Simulation summary

Compound	Space group	System	Functional	Remark	Result	expt.
LaAlBr6	Pnna	-	r²SCAN	-	mean atomic volume 42.5 Å³ per atom	-
Cd₂MgSe₂S	Imm2	-	the study of doping limits (r²SCAN+rVV10, against HSE06's band edges)	-	EC − EF at the n-type doping limit -0.59 eV; p-type Fermi level limit above Ev -0.14 eV	-
CuMgLaP₂	P3m1	p-type conduction	HSE06 + SOC	-	900 K Seebeck coefficient when doped to 1e+18 carriers per cubic centimeter 575 μV/K; 900 K Seebeck coefficient when doped to 1e+19 carriers per cubic centimeter 448 μV/K; 900 K Seebeck coefficient when doped to 1e+20 carriers per cubic centimeter 260 μV/K; 900 K Seebeck coefficient when doped to 1e+21 carriers per cubic centimeter 117 μV/K	-
BaSnF6	R-3	interstitial Sn	r²SCAN with HSE06 band edges	further charges may be stable	zero-phonon line energy E_ZPL for capture of a hole by the defect with charge 0 4.90 eV; structural relaxation energy after a defect of charge 0 captures a hole 1.48 eV; ⟨ħω⟩ (h⁺ capture, initial q = 0) 36 meV; lower limit of the Huang-Rhys parameter for hole capture at q = 0 41.5; crossing-point barrier for nonradiative multiphonon hole capture by the center in charge state 0 1.97 eV; vertical emission energy for radiative hole capture by the 0 state 3.42 eV	-
Sn₂IrNi	P3̄m1	193Ir Mössbauer spectrum	r²SCAN	-	Ir isomer shift δ (vs. Ir metal) 0.14 mm/s	-
Ga₂ZnSe₂S₂	C2	-	r²SCAN	-	barycentre of the filled part of the Se 4p band referenced to the valence band edge Ev -2.22 eV; n(S 3p) per atom summed over filled states 4.7; barycentre of the filled part of the S 3p band referenced to the valence band edge Ev -2.63 eV	-
Al3O3(PO4)	R3m	-	r²SCAN	-	peak electromechanical coupling k² of the shear thickness mode 7.8 %; maximum clamped-film piezoelectric constant e31,f 0.70 C m⁻²; largest piezoelectric energy harvesting (PEH) figure of merit 7.2 GPa	-
MoTa₇	C2/m	(001) facet, Mo termination above Ta	r²SCAN	-	work function 3.77 eV	-
Hf11Co4Al9	Cmmm	-	r²SCAN	-	average volume of hafnium atoms by Bader partitioning 16.3 Å3; average volume of cobalt atoms by Bader partitioning 19.0 Å3; average volume of aluminum atoms by Bader partitioning 18.1 Å3	-
AlInPt₄Y₂	P3̄m1	-	r²SCAN	-	electric field gradient (EFG) Vzz at aluminum nuclei 3.11 ×10²¹ V/m²; (Vxx − Vyy)/Vzz at the Al site 0.00; magnitude of the Al quadrupole coupling constant 11.0 MHz; highest nuclear quadrupole resonance frequency of aluminum 3.31 MHz	-
Pb₃PoO₄Br₂	Amm2	-	r²SCAN	-	formation energy from the elements -1.25 eV atom⁻¹	-
Pd₂CuK₃F₉	C2/m	-	r²SCAN	-	net spin moment 0.00 Bohr magnetons per atom	-
InMoNb₁₄	P4/mmm	-	r²SCAN	-	bare conduction-electron plasma energy Ep 5.05 eV; lowest plasmon frequency 11.57 eV; localized surface plasmon resonance quality factor −ε1/ε2 at 633 nm 0.46; αs (opaque sample) 32 %; luminous transmittance of a 10 nm thick film 21 %; bandwidth of hyperbolic dispersion 0.00 eV	-
AuAgCa	Pnma	-	r²SCAN	-	density of electronic states at εF 0.36 per eV per atom	-
β-Si₃N₄	-	Si vacancy (V_Si)	PBE0	v_Si(-4) may not be converged; v_Si can rearrange into a lower defect	(-3/-4) defect level above the top of the valence band 3.77 eV	-
GaY₂SiI₂	P3m1	-	r²SCAN+rVV10	-	mean atomic volume 27.8 Å³ per atom	-
VGaO₄	Cmcm	-	r²SCAN	-	energy above the ground-state hull 0.0 meV/atom; atomization energy per atom 5.48 eV atom⁻¹; ρ 4.46 g/cc	-
PdTe₂	P3̄m1	-	r²SCAN	-	a-axis resistivity at 300 K 22 μΩ·cm; c-axis resistivity at 300 K 26 μΩ·cm	resistivity 44 μΩ cm (layered transition metal dichalcogenide, single crystal, in the basal plane, 295 K, four-point resistivity), resistivity 60 μΩ cm (CdI2 type, ceramic, 300 K, electrical resistivity)
RuSr₃O₅	Pnma	-	r²SCAN	-	net spin moment 0.00 Bohr magnetons per atom	-
wurtzite GaN	P6₃mc	defect pair of a F-for-N substitution and a Zn-for-Ga substitution (F_N–Zn_Ga)	r²SCAN	-	energy of the lowest-lying structure found with net charge +1 and pair distance 3.23 Å, referenced to the closest pair 0.66 eV; energy of the lowest-lying structure found with net charge +1 and pair distance 3.73 Å, referenced to the closest pair 0.76 eV; energy of the lowest-lying structure found with net charge +1 and pair distance 3.74 Å, referenced to the closest pair 0.77 eV; energy of the lowest-lying structure found with net charge +1 and pair distance 4.54 Å, referenced to the closest pair 0.78 eV	-
AgNCO	Cmcm	-	rVV10	without LO-TO splitting	highest Γ-point phonon frequency 2131 cm^-1	-
Hf2Mn4Al3C3	Cmcm	j: 0.95, double counting: fixed, bands: r2scan, kelvin: 600	r²SCAN+DMFT at 600 K with J = 0.95 eV and a fixed double counting, paramagnetic	-	paramagnetic DMFT band gap 0.0 eV; DMFT long-time local moment along one axis in the paramagnetic state, maximum over sites 0.79 μB; largest instantaneous local magnetic moment along one axis from DMFT 2.20 μB	-
Au₂Cs₃Br	P4/mmm	-	r²SCAN	-	mean Bader charge on cesium atoms 0.79 e; mean Bader charge on gold atoms -0.77 e; mean Bader charge on bromine atoms -0.83 e	-
Ga4AsSb3	Pmm2	-	LAK	doubtful: it includes the strain energy of another functional's geometry	formation energy from the elements -0.30 eV atom⁻¹	-